DFT results

When BiAgP2Se6 (R-3, #148) is calculated with r2SCANh, the calculated band gap is 2.30 eV. In experiments on BiAgP2Se6 (R-3), the band gap is 1.44 eV (single crystal, optical transmission).

We ran r2SCAN+rVV10 on AgBSe2 (I-42d, #122) and found that its calculated band gap is 2.06 eV.

We ran hybrid DFT (HSE06) on Tl3K6Cl14 (P3, #143) and found that its calculated band gap is 1.08 eV.

We ran DFT (r2SCAN) on V4C3 (Cmmm, #65) and found that its calculated band gap is 0.00 eV.

We ran hybrid DFT (HSE06) on BaAlPbH (P3m1) and found that its calculated band gap is 0.82 eV.

We ran G₀W₀@r2SCAN on monoclinic NaSbS2 (C2/c) (on the r2SCAN structure) and found that its calculated band gap is 2.02 eV. Measurements on NaSbS2 (C2/c) find an optical gap of 1.73 eV (at room temperature, by diffuse reflectance, on a powder).

We ran hybrid DFT (HSE06) on BaPdP (P21/c) and found that its calculated band gap is 0.50 eV.

When FePb2H6 (Fm-3m, #225) is calculated with hybrid DFT (HSE06), the calculated band gap is 1.60 eV.

We ran hybrid DFT (HSE06) on H3Br2I (Cmc2_1, #36) and found that its calculated band gap is 4.62 eV.

When a random alloy of LaCu0.25Al0.75O3 (R-3c) is calculated with hybrid DFT (HSE06), the calculated band gap is 2.47 eV.

We ran hybrid DFT (HSE06) on GeBSe4 (I4_1/a, #88) and found that its calculated band gap is 0.00 eV.

We ran hybrid DFT (HSE06) on Ca2LaMn2O7 (I4/mmm) and found that its calculated band gap is 0.00 eV.

When Nb2ZrHfGe2 (I4mm, #107) is calculated with hybrid DFT (HSE06), the calculated band gap is 0.00 eV.

When the (010) surface of Hf6In5Sb (Cmmm) (13.2 Å film) is calculated with hybrid DFT (HSE06), the calculated band gap is 0.00 eV.

When Ca3TeO6 (P21/c) is calculated with hybrid DFT (HSE06), the calculated band gap is 5.54 eV.

We ran HSE12s on GaMg2 (P4/nmm, #129) (lattice fixed to that of Mg2Si) and found that its calculated band gap is 0.00 eV.

We ran DFT (r2SCAN) on Hf12In3Bi (P4/mmm) and found that its calculated band gap is 0.00 eV.

We ran hybrid DFT (HSE06) on CoPd4Ag (P4/mmm) and found that its calculated band gap is 0.00 eV.

We ran PBEsol+DMFT on Co2Fe5 (R-3m, #166) and found that its calculated band gap is 0.00 eV.

We ran DFT (r2SCAN) on Cu2TiMg (P4/mmm, #123) and found that its calculated band gap is 0.00 eV.

We ran hybrid DFT (HSE06) on Li3PTeSe3 (Cm) and found that its calculated band gap is 2.49 eV.

We ran v2-sregTM on PtPdFe2Te8 (C2/m, #12) (-1% isotropic strain within the (001) plane) and found that its calculated band gap is 0.00 eV.

When WY2N4 (Pnma, #62) is calculated with hybrid DFT (HSE06), the calculated band gap is 3.18 eV.

We ran HSEsol on In8Ag8AsTe7S7At (P1, #1) and found that its calculated band gap is 0.99 eV.

When Ni2CuGe4O12 (P-1, #2) is calculated with hybrid DFT (HSE06), the calculated band gap is 1.07 eV.

We ran hybrid DFT (HSE06) on Mn2SeTe (P3m1, #156) (lattice fixed to that of Cd2SeTe) and found that its calculated band gap is 1.16 eV. When Mn2SeTe (alloy, P63mc) is measured, the band gap is 2.7 eV (film, UV-visible optical transmission).

We ran hybrid DFT (HSE06) on Ag2NaPSe4 (I-42m, #121) and found that its calculated band gap is 1.40 eV.

When Nb2NiRuSn2 (I-42d) is calculated with hybrid DFT (HSE06), the calculated band gap is 0.57 eV.

When SrNb2O6 (C2/c) is calculated with DD-r2SCANH with spin-orbit coupling, the calculated band gap is 5.34 eV. In the lab, SrNb2O6 (P21/c) shows a band gap of 4.18 eV (powder, UV-vis diffuse reflectance absorption edge).

When sodium disulfide (P-1, #2) is calculated with GW (G₀W₀@HSE06), the calculated band gap is 4.32 eV.

We ran PBEsol+DMFT on NiCo2Ru (Cm, #8) (under biaxial strain of +4.5% in the (010) plane, other dimensions fixed) and found that its calculated band gap is 0.00 eV.

We ran hybrid DFT (HSE06) on AuAgZr6 (Pm-3, #200) and found that its calculated band gap is 0.00 eV.